Simulation summary

With HSE06 with spin-orbit coupling, we obtain for trigonal SnNa2As2S6 (P-3) a calculated band gap of 1.62 eV.
Calculations on triclinic ScSi2O6 (P-1) with r²SCAN yield a calculated band gap of 3.21 eV.
With QSGW with the vertex, we obtain for wurtzite zinc(II) sulfide (P63mc) (geometry optimized with r2SCAN) a calculated band gap of 3.96 eV. Experimentally, it has a band gap of 3.91 eV (2H, 2 K, gap at Gamma).
Calculations on monoclinic barium titanium selenide (C2/m) with HSE yield a calculated band gap of 0.00 eV. Experimentally, BaTiSe3 (P31c) has a band gap of 0.2 eV (lowest absorption edge in polarised infrared transmission).
With HSE, we obtain for thortveitite-type cadmium pyrovanadate a calculated band gap of 3.96 eV.
With r²SCAN, we obtain for trigonal Al2LaScO6 (P-3m1) a calculated band gap of 4.04 eV.
With HSE, we obtain for triclinic SbCN2S2F6 (P-1) a calculated band gap of 3.36 eV.
With B3LYP, we obtain for orthorhombic mercury dichloride (Pnma) (remark: it relaxed far from the starting structure) a calculated band gap of 4.73 eV. Experimentally, it has an optical gap of 4.45 eV (300 K, optical absorption edge).
With HSE, we obtain for monoclinic C13H17Cl2NO (P21) a calculated band gap of 5.09 eV.
Calculations on cubic AuS2 (Pa-3) with HSEsol yield a calculated band gap of 0.00 eV.
Calculations on YCuGeS3 (P21/m) with HSE yield a calculated band gap of 1.90 eV.
Calculations on rhombohedral UFrCl6 (R-3m) with HSE yield a calculated band gap of 3.57 eV.
Calculations on rhombohedral GaCa2NaCl6 (R3) with HSE yield a calculated band gap of 4.87 eV.
Calculations on orthorhombic La4O4TeS (Cmmm) with SCAN0 yield a calculated band gap of 4.25 eV.
With HSE, we obtain for rhombohedral Sc2GeSe (R-3m) a calculated band gap of 0.00 eV.
With HSE, we obtain for MgZnBe2S4 (I-4) a calculated band gap of 4.14 eV.